Simulation summary

r²SCAN gives LaPd<sub>2</sub>Ge<sub>2</sub> (lanthanum palladium germanide) (I4/mmm, no. 139) (remark: metallic, and in good metals electrons carry most of the heat) an electron thermal conductivity k<sub>e</sub> at 300 K (WF law) of 26 W/(m·K), a B/G of 2.66, a longitudinal wave speed c<sub>L</sub> of 4.49 km/s, a shear-wave speed c<sub>s</sub> of 2.24 km/s, an average sound speed v<sub>avg</sub> of 2.52 km/s, a T<sub>Debye</sub> of 279 K and a κ<sub>L</sub>,min of 0.69 W/(m·K). In experiments on it, the Debye temperature is 291 K (ThCr2Si2-type, calorimetric, thermal relaxation calorimetry). r²SCAN gives FeCo (Fd-3m) (remark: metallic, and in good metals electrons carry most of the heat) a κ<sub>e</sub> at 300 K (Wiedemann–Franz, PBEsol) of 270 W/(m·K), a B/G of 1.82, a longitudinal wave speed c<sub>L</sub> of 6.39 km/s, a shear-wave speed c<sub>s</sub> of 3.60 km/s, an average sound speed v<sub>avg</sub> of 4.00 km/s, a T<sub>Debye</sub> of 530 K and a κ<sub>L</sub>,min of 1.5 W/(m·K). r²SCAN predicts that TaMoZn4 (F-43m) (remark: metallic, and in good metals electrons carry most of the heat) has an electron thermal conductivity k<sub>e</sub> at 300 K (WF law) of 23 W/(m·K), a B/G of 1.62, a longitudinal wave speed c<sub>L</sub> of 5.54 km/s, a shear-wave speed c<sub>s</sub> of 3.22 km/s, an average sound speed v<sub>avg</sub> of 3.57 km/s, a T<sub>Debye</sub> of 441 K and a κ<sub>L</sub>,min of 1.1 W/(m·K). r²SCAN predicts that Co<sub>2</sub>Si<sub>3</sub> (cobalt silicide) (P-3m1, no. 164) (remark: metallic, and in good metals electrons carry most of the heat) has an electron thermal conductivity k<sub>e</sub> at 300 K (WF law) of 29 W/(m·K), a B/G of 1.97, a longitudinal wave speed c<sub>L</sub> of 7.79 km/s, a shear-wave speed c<sub>s</sub> of 4.28 km/s, an average sound speed v<sub>avg</sub> of 4.77 km/s, a T<sub>Debye</sub> of 629 K and a κ<sub>L</sub>,min of 1.8 W/(m·K). r²SCAN gives ScMg2Ag (F-43m) (remark: metallic, and in good metals electrons carry most of the heat) an electron thermal conductivity k<sub>e</sub> at 300 K (WF law) of 39 W/(m·K), a B/G of 1.85, a longitudinal wave speed c<sub>L</sub> of 5.01 km/s, a shear-wave speed c<sub>s</sub> of 2.81 km/s, an average sound speed v<sub>avg</sub> of 3.13 km/s, a T<sub>Debye</sub> of 343 K and a κ<sub>L</sub>,min of 0.80 W/(m·K). r²SCAN gives SrNi<sub>2</sub>Si (strontium nickel silicide) (R-3m, no. 166) (remark: metallic, and in good metals electrons carry most of the heat) an electron thermal conductivity k<sub>e</sub> at 300 K (WF law) of 68 W/(m·K), a B/G of 2.24, a longitudinal wave speed c<sub>L</sub> of 5.09 km/s, a shear-wave speed c<sub>s</sub> of 2.69 km/s, an average sound speed v<sub>avg</sub> of 3.01 km/s, a T<sub>Debye</sub> of 340 K and a κ<sub>L</sub>,min of 0.84 W/(m·K). r²SCAN gives intermetallic LaPt<sub>2</sub>Zn<sub>2</sub> (I4/mmm, no. 139) (remark: metallic, and in good metals electrons carry most of the heat) an electron thermal conductivity k<sub>e</sub> at 300 K (WF law) of 37 W/(m·K), a B/G of 5.42, a longitudinal wave speed c<sub>L</sub> of 3.59 km/s, a shear-wave speed c<sub>s</sub> of 1.38 km/s, an average sound speed v<sub>avg</sub> of 1.56 km/s, a T<sub>Debye</sub> of 173 K and a κ<sub>L</sub>,min of 0.49 W/(m·K). r²SCAN predicts that intermetallic YZr<sub>2</sub>Rh<sub>3</sub> (P4/mmm, no. 123) (remark: metallic, and in good metals electrons carry most of the heat) has an electron thermal conductivity k<sub>e</sub> at 300 K (WF law) of 21 W/(m·K), a B/G of 4.05, a longitudinal wave speed c<sub>L</sub> of 4.59 km/s, a shear-wave speed c<sub>s</sub> of 1.98 km/s, an average sound speed v<sub>avg</sub> of 2.23 km/s, a T<sub>Debye</sub> of 251 K and a κ<sub>L</sub>,min of 0.68 W/(m·K).